Calculated properties

Formula  Space group  expt.  Theory  Remark  Formation energy [eV/atom]
BaIn2Te4  #87  -  r²SCAN+rVV10  -  -0.87
KZn15S15Cl  #6  -  r²SCANh  -  -1.03
LuTaO4  #63  -  optB86b-vdW  doubtful: it includes the strain energy of another functional's geometry  -3.25
BiOTe2  #5  -  DFT-r2SCAN  -  -0.53
CaZrP2  #166  -  DFT-r2SCAN  -  -1.48
CsKNa2Mg4Bi4  #107  -  WC  doubtful: it includes the strain energy of another functional's geometry  -0.48
Ga3BN2Sb2  #6  -  rVV10  -  -0.09
YHSe  P-6m2  -  DFT-r2SCAN  -  -1.66
Y2Ru2In  #71  -  DFT-r2SCAN  -  -0.43
AlAs  #136  AlAs (F-43m): formation enthalpy = -120 kJ/mol (298 K, thermochemical tables)  DFT (LDA)  -  -0.40
Sc2Ti2O7  Fd-3m  -  BLYP  doubtful: it includes the strain energy of another functional's geometry  -3.40
Ta4SnC2P  #187  -  optB88-vdW  -  -0.59